Calculated properties

We ran r²SCAN on rock salt NbC in Fm-3m (-1.6% isotropic strain within the (001) plane) and found that its mean density of states in a window of roughly ±0.2 eV centred on EF is 0.342 states/eV per atom, its average vF is 8.594 10⁵ m/s, its direction-averaged ωp is 7.796 eV, its Drude plasma frequency for light polarized in the basal plane is 7.848 eV, its Drude plasma frequency for light polarized along c is 7.692 eV and its direction-averaged resistivity scaling figure of merit (ρ0λ) is 7.061 10⁻¹⁶ Ω m².

When orthorhombic MnSiP in Aea2 is calculated with r²SCAN, the formation energy is -0.23 eV per atom.

We ran r²SCAN on cubic Rh7Zr in Fm-3m and found that its crystal density is 11.69 g/cm^3, its energy above the convex hull of competing phases is 4 meV per atom, its energy of cohesion is 5.84 eV per atom and its Fermi-level density of states is 0.86 per eV per atom.

When rhombohedral SrLi4P2 in R-3m is calculated with r²SCAN, the formation energy is -0.96 eV per atom.

We ran GGA-PBEsol on rock-salt HfC in Fm-3m and found that its crystal density is 12.94 g/cm^3, its mean NN distance is 2.304 Å, its unit-cell edge length a is 4.607 Å and its average distance between Hf and its 6 nearest neighbours is 2.304 Å. Measurements on HfC (Fm-3m) find a density of 12.67 g/cm³ (rock salt, theoretical density) and a = 4.64 Å.

When ZrSiO4 in I41/amd is calculated with a Pourbaix diagram (r2SCAN, with tabulated energies of ions and oxides), the log10(aqueous solubility in mol/kg) at pH 13, 1 V is -4.8.

When SrI2 in Fm-3m is calculated with GGA-PBEsol, the crystal density is 4.580 g/cm^3, the mean NN distance is 3.426 Å, the unit-cell edge length a is 7.911 Å and the average of the 4 shortest interatomic distances from the I site is 3.426 Å. In the lab, SrI2 (Pbca) shows a density of 4.55 g/cm³.

We ran evGW0 from r2SCAN on tetragonal ZnNa2Br4 in I-42m and found that its evGW0 direct band gap is 7.12 eV.

When tetragonal PtIrBaGe2 in P4/nmm is calculated with r²SCAN, the average volume per atom is 21.9 Å³/atom.

We ran r2SCAN+rVV10 on the monoclinic ordered ZnPSe0.5S2.5(001) surface in C2/m (against: water) and found that its surface ionization energy (IE) calculated with a semilocal XC functional is 6.14 eV and its surface electron affinity Eea calculated with a semilocal XC functional is 3.71 eV.

When LuRh3Be2 in P6/mmm is calculated with r²SCAN, the calculated Eg is 0.00 eV.

When trigonal Hf2N2S in P-3m1 is calculated with r2SCAN+rVV10, the net spin moment is 0.00 μB/atom.

When Se in P3121 is calculated with PBE+D3(BJ), the frequency of the lowest Γ-point optical mode (negative values denote imaginary frequencies) is 127.4 1/cm.

We ran PW91 on a nanosheet of W2MoSe3Te3 (remark: doubtful: the cell and its end members may not have kept one structure) and found that its alloy formation energy referenced to the corresponding WSeTe and MoSeTe sheets is -1.664 meV per atom.

When Al12P9SbAs2 in Cm is calculated with GGA-PBE, the formation energy is -0.54 eV per atom.

We ran r²SCAN on SrPbZr2S6 in Pmc21 and found that its bulk elastic modulus is 77 GPa.